Calculated properties

r²SCAN predicts that Ba2Pt8Ge [Amm2, No. 38] has a perceptual lightness L* of 80, a CIELAB a* of 0.00, a b* of 3 and a CIELAB chroma C* of 3.

r2SCAN+U and HSE06 predicts that MnSe2O5 [Pbcn] has a highest infrared-active longitudinal optical mode frequency of 898 cm-1.

r²SCAN gives Ba5Zn5In [P-6m2, No. 187] a bulk modulus of 25 GPa.

r2SCAN+rVV10 predicts that Zn3In2Se6 [P3m1, No. 156] has a ρ_calc of 5.53 g/cm3, an E_hull (compound itself excluded from the hull) of 66 meV per atom and an atomisation energy per atom of 3.12 eV/atom.

r2SCAN+rVV10 predicts that Ti5S2Se6Te2 [P3m1, No. 156] (+2% biaxial strain in (0001), no Poisson relaxation) has an average nearest-neighbor distance of 2.558 angstrom, a shortest Se–neighbor distance in the first coordination shell of 2.525 angstrom and a maximum first-shell bond length around selenium of 2.596 angstrom.

r2SCAN+rVV10 gives InGa3S6 [Pnma, No. 62] an enthalpy of formation of -0.81 eV/atom.

r²SCAN predicts that KSbO2 [C2/c] has a strongest IR peak position of 274 cm-1, an integrated intensity of the strongest infrared absorption band of 1161 km/mol, a total IR intensity of 2146 km/mol and a highest infrared-active longitudinal optical mode frequency of 657 cm-1.

MACE-MPA-0 (machine-learned potential) predicts that MgSnO3 [R-3c, No. 167] has a volume per atom of 11.8 Å³ per atom.

r²SCAN predicts that SrMgAgZn2 [Imm2, No. 44] has a bulk modulus of 48 GPa.

r²SCAN predicts that RbCaH2F [P4/mmm] (+1.6% uniaxial strain along [100], other dimensions held) has a strain energy per atom of 0.808 meV per atom and a uniaxial normal stress (compression negative) of 0.877 GPa.

r2SCAN+rVV10 gives Sb16S3 [R-3m, No. 166] an average interband contribution to Im(ε) in the 800–2500 nm range of 38.

r2SCAN+U predicts that CdMn7O12 [Im-3] has a F_vib including zero-point energy at 50 K of 62 meV per atom, a F_vib including zero-point energy at 100 K of 60 meV per atom, a F_vib including zero-point energy at 200 K of 50 meV per atom, a F_vib including zero-point energy at 298 K of 33 meV per atom, a F_vib including zero-point energy at 600 K of -56 meV per atom and a F_vib including zero-point energy at 1000 K of -231 meV per atom.

r²SCAN predicts that CoAlSi [P21/m, No. 11] has a bulk modulus of 153 GPa.

r2SCAN+rVV10 predicts that Nd2Te5 [Cmcm, No. 63] has a second-order elastic constant C44 of 18.5 GPa, a second-order elastic constant C55 of 46.9 GPa and a second-order elastic constant C66 of 18.2 GPa.

r²SCAN predicts that K4Eu2UGe4O16 [P-1] has a K/G of 1.95, a longitudinal acoustic velocity of 4.88 km s⁻¹, a transverse sound velocity of 2.69 km s⁻¹, a mean sound speed of 3.00 km s⁻¹, a θD of 352 K and a κph,min of 0.89 W/(m·K).

r2SCAN + spin-orbit coupling predicts that free carriers (electrons) in SiAs2Te4 [R-3m, No. 166] (remark: The undoped crystal's own electrons and holes change the coefficient by 10 μV/K or more up to 10²⁰ per cm³ at 300 K, up to 10²⁰ at 600 K and up to 10²¹ at 900 K, and the second set's often at heavier doping and lower temperature too. Those values hang on the overlap, and on giving electrons and holes the same relaxation time. r2SCAN can close a real gap. HSE06 gives these bands a gap of 0.02 eV) has a thermoelectric power (TEP) at 300 K with doping of 1e+20 per cubic centimetre of -72 uV/K and a thermoelectric power (TEP) at 300 K with doping of 1e+21 per cubic centimetre of -62 uV/K.

revTPSS predicts that AgPO3 [R-3, No. 148] has an effective mass of electrons of 0.39 m_e.

HSE06 + spin-orbit coupling predicts that electrons in MgHg2S3 [Imm2] has a thermoelectric power (TEP) at 300 K with doping of 1e+18 per cubic centimetre of -260 uV/K, a thermoelectric power (TEP) at 300 K with doping of 1e+19 per cubic centimetre of -99 uV/K and a thermoelectric power (TEP) at 300 K with doping of 1e+20 per cubic centimetre of -27 uV/K.

PBEsol gives Nb2Ru3IrCo2 [Pmm2, No. 25] a volume per atom of 13.5 Å³ per atom.

PBEsol predicts that LuFeCuGe2 [I-4m2, No. 119] has a maximum atomic magnetic moment μ_max of 1.73 Bohr magnetons, a saturation magnetisation μ_0M_s of 0.00 T, a magnitude of the spin polarization at the Fermi level of 0.00 % and an E(lowest non-FM order) − E(FM) of -40 meV per magnetic atom.

r2SCAN with HSE06 band edges predicts that the point defect V_Sm in BaSm2PtO5 [P4/mbm, No. 127] (at the allowed chemical potentials that minimize its formation energy) (remark: further charges may be stable) has a formation energy at the VBM for charge state -2 of 4.28 eV and a formation energy at the VBM for charge state -3 of 5.30 eV.

r2SCAN+rVV10 gives Cs5KAsI3 [P21/c] a magnetization M of 0.00 Bohr magnetons per atom.

r2SCAN+rVV10 gives K8Au2O3 [C2/m, No. 12] a formation energy relative to the convex hull of 83 meV per atom, an atomisation energy per atom of 2.65 eV/atom, a ρ_calc of 3.10 g/cm3 and a ΔEf with SOC of -0.820 eV/atom.

LDA+U predicts that ilmenite NiTiO3 [R-3, No. 148] has a magnetization M of 0.00 Bohr magnetons per atom. Measurements on NiTiO3 (R-3) find a saturation moment per atom of 0.446 μB (in a saturating field, 1.5 K, pulsed-field magnetisation).

r²SCAN gives Y4SiSb2 [I-42d, No. 122] a magnon bandwidth of 629 meV.

HSE06 with r2SCAN's spin-orbit shift predicts that a bilayer with SnS2 on top of In2Se3-tet has a calculated bandgap of the bottom layer of 1.50 eV and a calculated bandgap of the top layer of 2.46 eV.

r2SCAN+rVV10 gives BaSnW2O8 [P21] a volume per atom of 15.9 Å³ per atom.

r²SCAN predicts that Pr2Co3Ge5 [Ibam] has a maximum ρλ over the transport axes of 24.6 ×10⁻¹⁶ Ω m² and a degree of transport spin polarisation of 24 %.

GFN1-xTB (tight binding) predicts that In4NAs3 [P3m1, No. 156] (+2% [0001] uniaxial strain) has a strain energy per atom of 2.491 meV per atom and a uniaxial normal stress (compression negative) of 1.384 GPa.

LAK gives CdAlAsSe(11-20) surface [R3m, No. 160] (slab thickness = 6.2 Å) a surface electron affinity of 4.15 eV.

AM05 gives MgZnGe [F-43m, No. 216] an electronic DOS in a window of about ±0.2 eV centered on the Fermi energy of 0.184 states/eV per atom and an average Fermi velocity of 8.535 10⁵ m/s.

r²SCAN gives KNaCdO2 [C2/m] a volume per atom of 17.9 Å³ per atom.